AgCuHgGeS4 (I-4), (103) surface, ending in Ag over S, from the bulk band edges
functional: r2SCAN
conduction band minimum below the vacuum level: 5.21 eV

amorphous Sn45In32Ga23 oxide
functional: r2SCAN+rVV10
remark: a learned potential made the glass
mass density: 6.44 g/cm³

NbNi4Zn3 (R-3m)
functional: r2SCAN
imaginary part of the interband dielectric function at 3 eV: 16
imaginary part of the interband dielectric function at 5 eV: 7.8

CsTl2NbTe3Se (Cm)
functional: SOGGA11-X
remark: doubtful: it includes the strain energy of another functional's geometry
excess enthalpy over a mechanical mixture of I-42m CsTl2NbTe4 and I-42m CsTl2NbSe4: -0.501 meV per atom

thallium arsenic selenide (R3m)
functional: r2SCAN + SOC
spin-splitting energy ΔE (VB): 38 meV
valence-band spin-splitting coefficient α: 0.47 eV Å
conduction-band spin splitting: 7 meV
conduction band spin splitting parameter αc: 0.27 eV Å

Tl2NiCo3F12 (C2/m)
functional: r2SCAN+U
first-neighbor distance r(Co–F): 1.87 Å
first-neighbor distance r(Ni–F): 1.98 Å
first-neighbor distance r(Tl–F): 2.73 Å

C28H24N2O4S4 (P-1), under 1.5 GPa pressure
functional: HSE06+D3(BJ)
remark: doubtful: the cell isn't fully relaxed
effective mass of electrons: 1.74 m₀

Ca2ZnIn3 (Cm)
functional: SevenNet-0 (machine-learned potential)
V/N: 25.8 Å3/atom

lanthanum yttrium sulfide (P2_1/m)
functional: HSE06
theoretical Eg^dir: 1.54 eV
theoretical band-gap energy (incl. SOC): 1.53 eV
lab value: band gap 2.0 eV (at an unstated temperature)

Nd4MnOSe6 (P6_3mc)
functional: r2SCAN
modulus of rigidity (G): 30.1 GPa
Young's modulus: 79.1 GPa
Poisson's ratio: 0.32
ρ: 6.56 g/cm³
bulk modulus B: 71.5 GPa
universal anisotropy index A^U: 0.11

Ba3Y2O6 (I4/mmm), point defect Cl_O, at (0, 0, 0.3) on a 4e lattice site
functional: r2SCAN with HSE06 band edges
remark: further charges may be stable
unpaired electron count at charge +1: 0.00
unpaired electron count at charge 0: 1

BaSrNi4Sn2 (P-6m2)
functional: r2SCAN
remark: metallic, and in good metals electrons carry most of the heat
K/μ: 2.36
longitudinal elastic wave velocity (vl): 4.03 km s⁻¹
vt: 2.10 km s⁻¹
Debye velocity: 2.35 km s⁻¹
TD: 248 K
minimum lattice thermal conductivity: 0.58 W/(m·K)

BaZn2(BO3)2 (P2_12_12_1), wavelength: 213, thickness: 1000, diameter: 30, bias: 2, gap: G0W0, bands: semilocal
functional: a photodiode's simulation (drift-diffusion, with G0W0's gap and AMSET on r2SCAN's bands)
remark: for evenly absorbed light, since the calculation absorbs none
photodetector bandwidth: 0.058 GHz
saturation current density J_sat: 29.1 A/cm²

Sc4MgRh5 (P4/mmm)
functional: r2SCAN
lightness (L*): 76
a* (CIELAB colour): 3
b* value: 18
chroma (C*ab): 18

MgY2 (I4/mmm), +2.25% biaxial strain in the (100) plane
functional: r2SCAN
D(E) averaged from about 0.2 eV below to about 0.2 eV above EF: 1.359 states/eV per atom
average vF: 2.209 10⁵ m/s
strain energy per atom: 6.014 meV per atom
mean biaxial stress (tension positive): 1.369 GPa

La5InSe8 (I-4)
functional: r2SCAN+rVV10 and r2SCAN
conduction-band Fröhlich electron–phonon coupling constant: 1.42
polaron binding energy for electrons: 32 meV
m*_pol (electron): 0.97 m₀
Fröhlich polaron coupling constant for holes: 1.35
polaron binding energy for holes: 31 meV
polaron effective mass mp* (holes): 0.85 m₀